- orthorhombic V2ReSi [Ama2, orthorhombic]: r2SCAN computed band gap 0.00 eV
- rhombohedral Lu2O3(0001) slab [R-3c, rhombohedral], film thickness 9.8 Å: HSE06 computed band gap 3.30 eV; vs measured: bulk Lu2O3 (cubic, Ia-3): band gap = 5.8 eV
- tetragonal TaCo2Al5 [I4/mmm, tetragonal], at a pressure of 3 GPa: HSE06 computed band gap 0.00 eV
- rhombohedral Mn2FeTi3(PO4)6 [R3, rhombohedral]: HSE06 computed band gap 1.09 eV
- monoclinic Ag4Ge2S4TeSe [Cm, monoclinic], +2% (001) biaxial strain, out-of-plane dimension fixed: LAK computed band gap 1.03 eV
- trigonal Y2Bi2As2Se3 [P-3m1, trigonal]: HSE06 computed band gap 0.77 eV
- rhombohedral C4Si [R3m, rhombohedral], uniaxial ε_[0001] = +2.4%, ε_⊥ = 0: GFN1-xTB (tight binding) computed band gap 2.58 eV
- trigonal B4P2AsSb [P3m1, trigonal]: r2SCAN computed band gap 0.22 eV
- orthorhombic RbKAu2S2 [Amm2, orthorhombic]: RS-DDH computed band gap 3.55 eV
- triclinic Ca2B8O13(OH)2 [P-1, triclinic]: r2SCAN computed band gap 6.20 eV
- monoclinic C18H8N4O2 [C2/m, monoclinic], at a pressure of 1 GPa: optB86b-vdW computed band gap 1.29 eV
- X1-Gd2SiO5: HSE06 computed band gap 6.50 eV; vs measured: band gap = 5.95 eV
- tetragonal LiAu2SbS4 [I-4, tetragonal]: HSE12s computed band gap 1.08 eV
- monoclinic MgLaCuAsP [Cm, monoclinic]: vdW-DF2 computed band gap 0.64 eV
- tetragonal LaIr2Zn2 [I4/mmm, tetragonal]: WC computed band gap 0.00 eV
- monoclinic NbWVC3 [Cm, monoclinic]: HSE06 computed band gap 0.00 eV
- monoclinic Zr2ON2 [C2/m, monoclinic]: DD-r2SCANH with spin-orbit coupling computed band gap 3.05 eV
- monoclinic MgPbHg2S4 [Cm, monoclinic]: HISS computed band gap 1.29 eV
- rhombohedral NiZr3S6 [R-3, rhombohedral]: HSE06 computed band gap 0.00 eV
- monoclinic Ge5Te6 [C2/c, monoclinic]: HSEsol computed band gap 0.18 eV
- SiSO [I212121]: mTASK computed band gap 5.52 eV
- tetragonal Mg2SeTe [I-42d, tetragonal], (001) plane strained biaxially by -2.4%: PBE0-1/3+SOC computed band gap 4.32 eV
- Zn [Fm-3m]: LDA (VWN) computed band gap 0.00 eV; vs measured: Zn (P63/mmc): band gap = 0 eV (a metal, no gap)
- triclinic Ni2MnV3(PO4)6 [P1, triclinic]: HSE06 computed band gap 1.60 eV
- monoclinic Ni3Sn4 [C2/m, monoclinic]: HSE06 computed band gap 0.00 eV; vs measured: band gap = 0 eV (metallic, no gap)
- monoclinic NaSbP2S6 [P21, monoclinic]: HSE06 computed band gap 3.04 eV
- triclinic CsRbLi2SiO4 [P-1, triclinic]: PBE0 computed band gap 6.63 eV
- cubic YRu [Pm-3m, cubic], uniaxial strain ε = -2.25% along [111]: HSE06 computed band gap 0.00 eV
- apatite-type NaSr3Y(PO4)3F [P-3, trigonal]: HSE06 computed band gap 7.28 eV
- monoclinic Na3Y2PuS6 [C2/m, monoclinic]: r2SCAN computed band gap 0.98 eV
- ScO [P63/mmc]: HSE06 computed band gap 0.00 eV
- tetragonal Pb2ZnOsO6 [I4/m, tetragonal]: PBEsol computed band gap 0.00 eV